Computed values

| Crystal | Space group | Case | Theory | Remark | Result | experimental value |
|---|---|---|---|---|---|---|
| amorphous O66.67Ti33.33 | - | Cu_Ti | HSE06 | this method missed its lab check; a learned potential made the glass; often inside a band | standard deviation over sites of the vertical charge transition level above the VBM, charge -2 to -3 0.09 eV | - |
| Y2AgCuO4 | P-6m2, no. 187 | - | r2SCAN | - | elastic shear modulus 32.8 GPa; Young's modulus E 90.3 GPa; Poisson's ratio 0.38; theoretical density 5.39 g/cm³; bulk modulus (K) 118 GPa; elastic anisotropy (universal index) 4.9 | - |
| Ba2FeWO6 | Fm-3m | - | PBEsol | - | cell volume per atom 13.0 Å³ per atom | volume = 13.46 Å³/atom (diffraction) |
| LaLi2BiS4 | P2/m | - | MACE-MPA-0 (machine-learned potential) | - | cell volume per atom 22.5 Å³ per atom | - |
| amorphous B53P26Si21 oxide | - | - | r2SCAN+rVV10 | a learned potential made the glass; this method failed its lab check; its conductivities tend to be low | diffuson thermal conductivity (Allen-Feldman) at room temperature 0.724 W/(m K); thermal diffusivity at room temperature 0.410 mm²/s | - |
| Bi2(SeO3)2(SeO4) | C2/c, no. 15 | Cl_O, frac. coords [0.21, 0.4, 0.02], Wyckoff symbol 8f | HSE06 | - | (+1/0) CTL above the VBM 2.48 eV; (+1/0) CTL below the CBM 2.51 eV; (0/-1) CTL above the VBM 3.25 eV; (0/-1) CTL below the CBM 1.74 eV | - |
| La2Pd4GaP3 | P-4m2 | - | r2SCAN | - | density of electronic states at ε_F 0.40 per eV per atom | - |
| ZnSnSbAs | R3m, no. 160 | - | r2SCAN+rVV10 | - | cell volume per atom 27.9 Å³ per atom | - |